Simulation summary

formula; space group; case; experiment; theory; result
CaCN₂ (calcium carbodiimide); R3̄m, rhombohedral; -; heat capacity 83.2 J/(mol K) (F5_1, 298 K); PBEsol, quasi-harmonic to first order, at constant pressure, with the electrons' part, if any; constant-pressure heat capacity at 300 K calculated with PBEsol 69.2 J/(mol K)
BiMg₂AlO₆; R3, rhombohedral; -; -; PBEsol, quasi-harmonic to first order, at constant pressure, with the electrons' part, if any; constant-pressure heat capacity at 300 K calculated with PBEsol 191 J/(mol K)
purple plague (AuAl2); Fm-3m; -; -; GGA-PBE; "lowest optical-branch frequency at the BZ center (negative for an imaginary mode) 218.7 1/cm; directionally averaged linear coefficient of thermal expansion (CTE) at 300 K 11.44 ×10⁻⁶ K⁻¹; Grüneisen constant γ at 300 K 1.734; heat capacity at 300 K under constant pressure 70.80 J/(mol K); entropy at 298.15 K 93.63 J/(mol K)"
NiRuAl₂; P4/mmm, tetragonal; -; -; GGA-PBEsol; entropy at 298.15 K 98.56 J/(mol K)
BaAlGe; P6₃/mmc, hexagonal; -; -; r²SCAN+rVV10, harmonic, at constant volume; molar heat capacity at constant volume at 298 K (harmonic, r²SCAN) 70.5 J/(mol K)
zincblende cadmium monosulfide (CdS); -; -; "CdS (P63mc): Grüneisen parameter 0.49 (298 K), heat capacity 48.68 J/(mol K) (298.15 K); CdS (hexagonal, P63mc): linear thermal expansion coefficient 4 10⁻⁶/K (300 K); CdS (wurtzite, P63mc): standard entropy 71 J/(mol K) (298 K)"; GGA-PBEsol; "directionally averaged linear coefficient of thermal expansion (CTE) at 300 K 3.637 ×10⁻⁶ K⁻¹; Grüneisen constant γ at 300 K 0.433; heat capacity at 300 K under constant pressure 46.36 J/(mol K); entropy at 298.15 K 72.80 J/(mol K)"
MgNb₂Ni₃P₃; Pnma, orthorhombic; -; -; a learned potential, quasi-harmonic to first order, at constant pressure, on a structure that the potential relaxed and DFT didn't; molar heat capacity C_p at 300 K using a machine-learning force field 201.6 J/(mol K)
cubic cadmium difluoride (CdF2); -; -; linear thermal expansion coefficient 21 10⁻⁶/K (fluorite, 298 K), heat capacity 66.9 J/(mol K) (298.15 K), standard entropy 77 J/(mol K) (298 K); GGA-PBEsol; "directionally averaged linear coefficient of thermal expansion (CTE) at 300 K 17.48 ×10⁻⁶ K⁻¹; heat capacity at 300 K under constant pressure 69.36 J/(mol K); entropy at 298.15 K 82.71 J/(mol K)"
La₈Ni₄Al₄I₃; P6̄m2, hexagonal; -; -; PET-OMat, harmonic (on a structure that the potential relaxed and DFT didn't); "MLIP ratio of the top to the bottom of the first phonon gap (1 if gapless) 1.04; MLIP zero-point energy E_ZPE 23.1 meV per atom; harmonic lattice entropy at 298 K from ML force field phonons 821 J/(mol K); harmonic vibrational heat capacity at T = 298 K using a machine-learning force field (MLFF) 454 J/(mol K)"
RbSrBeF₅; P3m1, trigonal; -; -; a learned potential, harmonic, on a structure that the potential relaxed and DFT didn't; "MLIP ratio of the top to the bottom of the first phonon gap (1 if gapless) 1.09; MLIP zero-point energy E_ZPE 54.7 meV per atom; harmonic lattice entropy at 298 K from ML force field phonons 221.6 J/(mol K)"
MgPt; P6̄m2, hexagonal; -; -; GGA-PBEsol; entropy at 298.15 K 70.34 J/(mol K)
SrMg2N2; P-3m1; -; -; r²SCAN, harmonic, at constant volume; molar heat capacity at constant volume at 298 K (harmonic, r²SCAN) 100.5 J/(mol K)
K₂NbO₃(OH); Cm, monoclinic; -; -; a learned potential, harmonic, at constant volume, on a structure that the potential relaxed and DFT didn't; harmonic vibrational heat capacity at T = 298 K using a machine-learning force field (MLFF) 152.0 J/(mol K)
rock-salt CsF; Fm-3m; -; linear thermal expansion coefficient 32 10⁻⁶/K (NaCl type), Grüneisen parameter 1.49 (NaCl structure, 298 K, thermal expansion data), heat capacity 51.1 J/(mol K) (298 K), standard entropy 92.8 J/(mol K) (298 K); PET-OMAD-S (machine-learned potential); "directionally averaged linear coefficient of thermal expansion (CTE) at 300 K 36.84 ×10⁻⁶ K⁻¹; Grüneisen constant γ at 300 K 1.819; heat capacity at 300 K under constant pressure 51.58 J/(mol K); entropy at 298.15 K 94.16 J/(mol K)"
full-Heusler Ru₂TiSi; -; -; -; r²SCAN, quasi-harmonic to first order, at constant pressure; heat capacity at constant pressure at 300 K (r2SCAN) 89.2 J/(mol K)
Ba₂ZnBi₂; Ibam, orthorhombic; -; -; PET-OMAD, quasi-harmonic to first order, at constant pressure (on a structure that the potential relaxed and DFT didn't); molar heat capacity C_p at 300 K using a machine-learning force field 126.5 J/(mol K)
NaI; Fm-3m; -; linear thermal expansion coefficient 44.7 10⁻⁶/K (cubic, single crystal), Grüneisen parameter 1.74, heat capacity 12.48 cal/(mol K) (298 K), standard entropy 98.53 J/(mol K) (298 K); PET-OMAD-S (machine-learned potential); "directionally averaged linear coefficient of thermal expansion (CTE) at 300 K 44.45 ×10⁻⁶ K⁻¹; Grüneisen constant γ at 300 K 1.694; heat capacity at 300 K under constant pressure 52.34 J/(mol K); entropy at 298.15 K 99.26 J/(mol K)"
DyRh₂Sn; I4/mmm, tetragonal; -; -; PBEsol, quasi-harmonic to first order, at constant pressure, with the electrons' part, if any; constant-pressure heat capacity at 300 K calculated with PBEsol 100.0 J/(mol K)
PrNi₂As₂; I4/mmm, tetragonal; -; -; a learned potential, quasi-harmonic to first order, at constant pressure, on a structure that the potential relaxed and DFT didn't; molar heat capacity C_p at 300 K using a machine-learning force field 121.5 J/(mol K)
Ac₃SbSe₃; R3c, rhombohedral; -; -; PBEsol, harmonic, at constant volume; harmonic lattice specific heat at 298 K computed with the PBEsol functional 170.8 J/(mol K)
NbFeSb (niobium iron antimonide); F4̄3m, cubic; -; linear thermal expansion coefficient 9 10⁻⁶/K (polycrystal, 99% dense, 300 to 1073 K, push-rod dilatometer); PET-OMAD-S (machine-learned potential); "directionally averaged linear coefficient of thermal expansion (CTE) at 300 K 8.878 ×10⁻⁶ K⁻¹; Grüneisen constant γ at 300 K 1.887; heat capacity at 300 K under constant pressure 70.11 J/(mol K); entropy at 298.15 K 87.30 J/(mol K)"
Bi₂O₂S (bismuth oxysulphide); P3̄m1, trigonal; -; -; GGA-PBEsol; "lowest optical-branch frequency at the BZ center (negative for an imaginary mode) 70.59 1/cm; directionally averaged linear coefficient of thermal expansion (CTE) at 300 K 16.51 ×10⁻⁶ K⁻¹; linear thermal expansivity normal to the c-axis at 300 K 16.95 ×10⁻⁶ K⁻¹; linear thermal expansivity along c at 300 K 15.63 ×10⁻⁶ K⁻¹; Grüneisen constant γ at 300 K 2.546; heat capacity at 300 K under constant pressure 118.05 J/(mol K)"
LiNi₄Sn₅; P6̄m2, hexagonal; -; -; r²SCAN, harmonic, at constant volume; molar heat capacity at constant volume at 298 K (harmonic, r²SCAN) 234 J/(mol K)
tetragonal platinous sulfide (PtS); -; P = 5 GPa; PtS (P42/mmc) at ambient pressure: standard entropy 55.1 J/(mol K) (298 K); GGA-PBEsol; entropy at 298.15 K 55.22 J/(mol K)